DFT results

r²SCAN+rVV10 run on C8H18ClLiN2O4 in Fdd2 finished: ω_max = 3163 cm^-1, average phonon frequency = 1212 cm^-1, Debye temperature θD from the average phonon frequency = 2325 K, largest phonon DOS gap = 1141 cm^-1, energy of zero-point lattice vibrations = 225.4 meV/atom, cv at 298 K = 1.25 J g⁻¹ K⁻¹
PET-OMAD-S (machine-learned potential) run on SrAu2Al3 in P6/mmm finished: lowest ω_opt(Γ) (< 0 if imaginary) = 77.18 cm^-1
r²SCAN+rVV10 run on chalcopyrite copper indium telluride finished: total magnetic moment per atom = 0.0 Bohr magnetons per atom
r²SCAN+U run on Bi2FeAlO6 in Pc finished: ΔEf = -1.9 eV atom⁻¹
r2SCAN meta-GGA run on Sc6Ir5Ge in Immm finished: unscreened intraband plasma energy = 3.61 eV, smallest principal Drude plasma energy ħω_p = 3.40 eV, lowest plasmon energy = 13.25 eV, plasmonic quality factor −ε1/ε2 at 633 nm = 0.63, solar energy absorption of an opaque layer = 38 %, visible light transmittance of a 10 nm film = 43 %
HSE06 hybrid DFT run on ordered Mg0.5Hg0.5S in Cm, (0 1 0) surface, MgHgS2-terminated, with MgHgS2 beneath, from the bulk band edges finished: surface EA = 4.4 eV
r2SCAN meta-GGA run on WIr3Ga2 in P4/mmm finished: DOS at EF = 0.34 per eV per atom
r²SCAN+rVV10 run on CsMgUSe3 in P21/m finished: μ_0M_s = 0.17 T
r²SCANh run on KGe3As3 in Pnma finished: ΔEf = -0.3 eV atom⁻¹
r²SCAN+rVV10 run on C6ON2S4F in Cmc21 finished: Fermi-level DOS projected onto C 2p orbitals (per eV per C atom) = 0.14, Fermi-level DOS projected onto O 2p orbitals (per eV per O atom) = 0.22, Fermi-level DOS projected onto N 2p orbitals (per eV per N atom) = 0.40, Fermi-level DOS projected onto S 3p orbitals (per eV per S atom) = 0.29, Fermi-level DOS projected onto F 2p orbitals (per eV per F atom) = 0.011
SevenNet-l3i5 (machine-learned potential) run on ScPd5As in P4/mmm finished: polycrystalline shear modulus in the Voigt-Reuss-Hill approximation = 47.94 GPa, isotropic Young's modulus in the Voigt–Reuss–Hill (VRH) scheme = 129.2 GPa, elastic stiffness coefficient c11 = 188.6 GPa, elastic stiffness coefficient c12 = 108.8 GPa, elastic stiffness coefficient c13 = 122.4 GPa, elastic stiffness coefficient c33 = 194.0 GPa
HSE06 hybrid DFT run on Sr2GaNbO6 in I4/m, (001) surface, ending in GaNbO4 over Sr2O2, from the bulk band edges finished: surface ionization energy = 7.1 eV
r²SCAN+rVV10 run on Na3Ba3BiAs2 in P-62m finished: hull distance = 4 meV/atom, cohesive energy of the solid = 3.12 eV atom⁻¹, volumetric mass density = 4.89 g/cm³, ΔEf with SOC = -1.036 eV atom⁻¹
r2SCAN meta-GGA run on Sc6AsSe5 in C2/m finished: ΔEf = -1.8 eV atom⁻¹
r2SCAN meta-GGA run on La3MgPt in C2/m finished: small-sphere absorption in water over the 400–700 nm range = 25 μm²/μm³, small-sphere absorption in water over the 700–1350 nm range = 4.5 μm²/μm³
r2SCAN meta-GGA run on SrMgAg2Ge in Imm2 finished: incompressibility = 54 GPa
r²SCAN shifted to the HSE06 gap run on Rb2MgSn in Cmcm finished: calculated absorption onset relative to the band gap = 0.41 eV, E_onset (direct absorption, α = 10/μm) = 1.49 eV, 589 nm absorption coefficient due to k-conserving transitions = 63 per μm, ideal solar cell efficiency for a 0.5 μm thick absorber with direct absorption only = 9.1 %
r²SCAN+rVV10 run on gallium(II) selenide in C2/m finished: rate of change of the band gap with pressure = -92.8 meV/GPa, calculated hydrostatic deformation potential of the gap (dE_g/dlnV) = 2.07 eV, calculated direct band gap deformation potential ∂Eg,dir/∂ln V = 2.07 eV, bulk modulus = 22.3 GPa; vs observed: GaSe (P-6m2): bulk modulus = 34 GPa (give or take 2, by compression); GaSe (ε, P-6m2): pressure slope of the gap = -115 meV/GPa (single crystal, 300 K, indirect gap, optical absorption)
r²SCAN shifted to the HSE06 gap run on K2Sr2NpO6 in C2/m finished: n∞ = 1.74, optical dielectric constant = 3.04, n at 589 nm = 1.77, long-wavelength refractive-index anisotropy = 0.086, birefringence Δn at 589 nm = 0.093, νd = 37
r²SCAN+U+rVV10 run on MnZrF6·5H2O in C2 finished: volume per atom = 9 A^3/atom
r2SCAN meta-GGA run on LaHfN2 in R-3m finished: absolute value of the nuclear quadrupole coupling constant of hafnium = 650 MHz, highest pure quadrupole resonance frequency of hafnium = 139 MHz, nitrogen electric field gradient (Vzz) = -0.24 ×10²¹ V/m², quadrupole asymmetry parameter for nitrogen = 0.00, absolute value of the nuclear quadrupole coupling constant of nitrogen = 0.119 MHz, highest pure quadrupole resonance frequency of nitrogen = 0.089 MHz
r2SCAN meta-GGA run on HfTiNi4Al2 in P4/mmm finished: unscreened intraband plasma energy = 4.38 eV, lowest plasmon energy = 16.28 eV, solar energy absorption of an opaque layer = 47 %, visible light transmittance of a 10 nm film = 25 %, spectral width of the hyperbolic regime = 0.00 eV, mean imaginary part of the interband dielectric function from 800 to 2500 nm = 27
r²SCAN+rVV10 run on Mo (110) (Im-3m)/YPO4 (100) (I41/amd), fit 2 finished: closest atomic contact across the interface = 2.18 angstrom, interface dipole (ID) = 0.452 eV
HSE06 hybrid DFT run on Ag2GaBSe4 in I-4 finished: calculated energy gap = 2.0 eV